DFT results

Task: estimate the r2SCAN+rVV10 result for monoclinic Rb2KYBr6 (P21/c, No. 14).
Answer: D_calc 3.54 g cm⁻³, energy relative to competing phases 9 meV per atom and cohesive energy of the solid 3.67 eV/atom

Q: What does r2SCAN+rVV10 give for tetragonal RbAlS2 (I-4, No. 82)?
A: The D_calc is 2.90 g cm⁻³, the energy relative to competing phases is 79 meV per atom and the cohesive energy of the solid is 4.14 eV/atom.

Task: estimate the DFT (r2SCAN) result for trigonal NaClF2 (P3121, No. 152).
Answer: Debye sound velocity 1.59 km s⁻¹, maximum sound velocity over all directions 4.12 km s⁻¹, minimum sound velocity over all directions 0.83 km s⁻¹, Zac (polycrystalline) 8.8 MRayl and Cahill–Watson–Pohl κL,min at T = 300 K 0.55 W m-1 K-1

Task: estimate the a fit to the RPA's screening (on r2SCAN's bands) result for tetragonal PbGa2Te4 (I-4, No. 82).
Answer: inverse screening length μ 1.13 Å⁻¹

Task: estimate the DFT (r2SCAN) result for half-Heusler MnPdSb (F-43m).
Answer: D_calc 7.87 g cm⁻³, energy relative to competing phases -70 meV per atom, cohesive energy of the solid 3.77 eV/atom and Fermi-level density of states 0.30 per eV per atom

Experiment gives Ag2Se (P212121) a = 4.336, b = 7.07, c = 7.774 Å (290 K, diffraction, on the paper's own axes). Experiment gives unstrained Ag2Se (α, orthorhombic, P212121) a density of 8.24 g/cm³ (X-ray).
Task: estimate the DFT (r2SCAN) result for Ag2Se (P212121) (+0.75% biaxial strain in the (001) plane).
Answer: length of lattice vector a 4.483 angstrom, cell length b 7.121 angstrom, unit-cell parameter c 7.575 angstrom, D_calc 8.095 g cm⁻³, avg. NN distance rNN 2.659 angstrom and shortest center-to-vertex distance in the Ag coordination polyhedron 2.652 angstrom

Measurements on KN3 (I4/mcm) find an electronic permittivity of 2.3 and a size of the birefringence of 0.14 (at 589 nm, approximate value).
Q: What does DFT (PBEsol) give for KN3 (R-3m)?
A: The lowest zone-centre optic mode frequency (negative when imaginary) is 128.9 cm-1, the average high-frequency dielectric constant is 2.232, the directionally averaged long-wavelength refractive index is 1.494 and the optical birefringence (extraordinary minus ordinary) is 0.384.

Task: estimate the DFT (PBEsol) result for chlorine on the oxygen site (4-fold site) in monoclinic NaCu7O4 (C2/m, No. 12) (on 1 of 8 sublattice sites).
Answer: ⟨dNN⟩ (dopant site, 4-fold coordination) 2.406 angstrom and relative variation of the volume per atom 0.779 %

Q: What does DFT (r2SCAN) give for orthorhombic TaOF3 (tantalum oxytrifluoride) (Cmcm, No. 63)?
A: The total magnetic moment per atom is 0.00 μB per atom.

Q: What does PBE+D3(BJ) give for a nanosheet of tetragonal Bi2Pd (4 ML)?
A: The cleavage energy is 1.06 J m-2.

Q: What does PET-MAD-S 1.6 (machine-learned potential) give for tetragonal Sn2GeSi (P-4m2, No. 115)?
A: The E_form is 0.09 eV/atom.

Task: estimate the DFT (PBEsol) result for LuH2Cl (P6/mmm).
Answer: lowest zone-centre optic mode frequency (negative when imaginary) 12.93 cm-1